## tetragonal BaSr₂PbO₅ (space group P4̄2m, No. 111)
DFT-r2SCAN results
remark: doubtful
hole mass (harmonic mean over directions): 1.394 m_e

## antiperovskite Li₃OBr (space group Pm3̄m, No. 221)
DFT-PBEsol results
hole mass (harmonic mean over directions): 1.028 m_e
shear modulus (Hill average): 39.31 GPa
Young's modulus (Hill average): 94.63 GPa
elastic constant C11: 92.83 GPa
elastic constant C12: 33.39 GPa

## CdB2O4 (space group I4/m), on the lattice of MgB2O4
DFT-r2SCAN results
hole mass (harmonic mean over directions): 1.397 m_e

## monoclinic MgZnMo₂O₈ (space group P2, No. 3)
DFT-PBEsol results
remark: doubtful
hole mass (harmonic mean over directions): 2.282 m_e

## monoclinic C₆H₉N₃S₂ (space group P2₁, No. 4)
DFT (LDA) results
remark: doubtful
hole mass (harmonic mean over directions): 3.155 m_e

## Ba2Ta2O7 (space group C2/m)
DFT-r2SCAN results
hole mass (harmonic mean over directions): 1.847 m_e

## orthorhombic PbCO₃ (space group Pmmn, No. 59), at p = 4 GPa
TASK results
remark: doubtful
hole mass (harmonic mean over directions): 2.622 m_e

## Ba2ScLiO4 (space group P4/mmm)
DFT-r2SCAN results
hole mass (harmonic mean over directions): 0.976 m_e

## monoclinic Bi₆S₄Se₂Te₃ (space group Cm, No. 8)
r2SCAN+D3(BJ) results
remark: doubtful
hole mass (harmonic mean over directions): 0.270 m_e

## monoclinic C₂₂I₁₄ (space group C2/m, No. 12)
rVV10 results
remark: doubtful
hole mass (harmonic mean over directions): 1.244 m_e

## NaHgInBr6 (space group P312)
DFT-r2SCAN results
remark: doubtful
hole mass (harmonic mean over directions): 1.446 m_e

## cubic MnRh₂S₄ (space group Fd3̄m, No. 227)
AM05 results
hole mass (harmonic mean over directions): 1.412 m_e
largest spin moment on one atom: 3.755 μB

## tetragonal CsPbBr₃ (space group P4/mbm, No. 127)
optB86b-vdW results
hole mass (harmonic mean over directions): 0.234 m_e
lab value: CsPbBr3 (Pnma): hole mass = 0.26 m_e (angle-resolved photoelectron spectroscopy)

## perovskite BiInO₃ (space group Pna2₁, No. 33)
DFT-r2SCAN results
remark: doubtful
hole mass (harmonic mean over directions): 2.542 m_e

## rhombohedral Zn₅S₂Se₂Te (space group R3m, No. 160)
DFT (LDA) results
remark: doubtful: the gap is so narrow that the bands may be inverted
hole mass (harmonic mean over directions): 0.243 m_e

## triclinic LiCuInAlTe₃S (space group P1, No. 1)
DFT-PBEsol results
hole mass (harmonic mean over directions): 0.334 m_e
shear modulus (Hill average): 18.02 GPa
Young's modulus (Hill average): 47.52 GPa
highest zone-centre vibration of the computed cell: 402.7 cm⁻¹
energy of mixing from LiCuInAlTe4 and LiCuInAlS4 in the I-4 structure: 16.55 meV/atom
Poisson's ratio (Hill average): 0.318